{"compound": "h-yttrium indate", "system": "n-type conduction", "method": "r2SCAN + SOC", "Seebeck coefficient S at T = 900 K and doping concentration 1e+18 cm⁻³ [uV/K]": -523, "Seebeck coefficient S at T = 900 K and doping concentration 1e+19 cm⁻³ [uV/K]": -327, "Seebeck coefficient S at T = 900 K and doping concentration 1e+20 cm⁻³ [uV/K]": -148}
{"compound": "Fe6CoIr", "space_group": "P4/mmm, tetragonal", "method": "r2SCAN", "V_zz at the Co nucleus [×10²¹ V/m²]": 0.02}
{"compound": "Ti5S4", "space_group": "I4/m, tetragonal", "method": "r2SCAN", "ρλ along the worst axis [×10⁻¹⁶ Ω m²]": 21.1}
{"compound": "KSc2NbO6", "space_group": "R3, rhombohedral", "method": "LAK", "threshold energy for strong absorption (10 per micrometer) [eV]": 4.311, "R(589 nm) [%]": 13.36, "n(589 nm)": 2.152, "absorption index k at 589 nm": 0.000, "n(193 nm)": 2.348, "absorption index k at 193 nm": 1.167}
{"compound": "cubic BaZrO3", "space_group": "Pm-3m", "method": "HSE06", "calculated E_g [eV]": 4.71, "experiment": "band gap 4.97 eV (powder, 295 K, diffuse reflectance)"}
{"compound": "Mo2O5 (dimolybdenum pentoxide)", "space_group": "Pmmn, orthorhombic", "system": "element: Mo", "method": "r2SCAN+U+V", "mean Hubbard parameter U from r2SCAN linear-response calculations [eV]": 4.61, "average metal–ligand intersite Hubbard V from linear response (r2SCAN) [eV]": 1.51}
{"compound": "La3SbAs2", "space_group": "Immm, orthorhombic", "method": "r2SCAN+rVV10", "spectral position of the reflectivity minimum [nm]": 530, "R_min at the reflectivity dip [%]": 32}
{"compound": "YP5 (yttrium pentaphosphide)", "space_group": "P2_1/m, monoclinic", "system": "(10-1) surface plane, terminated by P over YP2, from the bulk band edges", "method": "HSE06", "surface ionization potential [eV]": 5.27}
{"compound": "La3GeS2", "space_group": "P-3m1", "method": "r2SCAN+rVV10", "spectral position of the reflectivity minimum [nm]": 430, "R_min at the reflectivity dip [%]": 25}
{"compound": "Ag2MnF6", "space_group": "P42/mnm", "method": "r2SCAN+U", "Curie temperature T_C [K]": 12, "T_MFA [K]": 17, "Curie–Weiss temperature [K]": 17, "magnon bandwidth W [meV]": 5.5, "spin-wave stiffness coefficient [meV Å²]": 11, "A_exch [pJ/m]": 0.10}
{"compound": "MgB2N2(10-14) surface", "space_group": "R-3m, rhombohedral", "method": "r2SCAN", "surface ionization potential [eV]": 2.30}
{"compound": "HfZrO4", "space_group": "P21", "system": "interstitial Hf", "method": "r2SCAN with HSE06 band edges", "remark": "further charges may be stable", "number of unpaired electrons in the +4 charge state": 0.00, "number of unpaired electrons in the +3 charge state": 1, "number of unpaired electrons in the +2 charge state": 0.00, "number of unpaired electrons in the +1 charge state": 1, "number of unpaired electrons in the 0 charge state": 0.00}